O5Sc2Ti (space group #36) by r²SCAN+U → volume per atom 12.5 Å3/atom
Ag2CuBr6 (space group P21/c) by r²SCAN+U+rVV10 → volume per atom 26.6 Å3/atom
Na2NbI6 (space group P321) by r²SCAN+rVV10 → volume per atom 37.3 Å3/atom
K2SeSnTe (space group #11) by DFT (r2SCAN) → volume per atom 39.4 Å3/atom
Ir2Ta (space group #65) by DFT (PBEsol) → volume per atom 15.1 Å3/atom
Cl6RbSrTl (space group #149) by MACE-MPA-0 (machine-learned potential) → volume per atom 37.4 Å3/atom
ordered InGaTe1.5Se1.5 (space group #8) by rVV10 → volume per atom 30.0 Å3/atom
KNO2 (space group #44) by r²SCAN+D3(BJ) → volume per atom 18.0 Å3/atom [experiment: KNO2 (Cm): volume = 18.41 Å³/atom (diffraction)]
Br12LiRhSc6 (space group #148) by r²SCAN+rVV10 → volume per atom 26.2 Å3/atom
ReIrAl4 (space group F222) by DFT (r2SCAN) → volume per atom 14.1 Å3/atom
Al3BaPd (space group #63) by DFT (r2SCAN) → volume per atom 22.3 Å3/atom
LiO2Sb (space group #129) by rev-vdW-DF2 → volume per atom 13.1 Å3/atom